DFT results

CaZn2Sb2 (P-3m1)
functional: r²SCAN
atomic volume: 25.5 Å³/atom
measured: volume 25.50 Å³/atom (diffraction)

orthorhombic AlHg2CuTe4 (Pmn21)
functional: GGA-PBEsol
median energy of optical excitations: 3.158 eV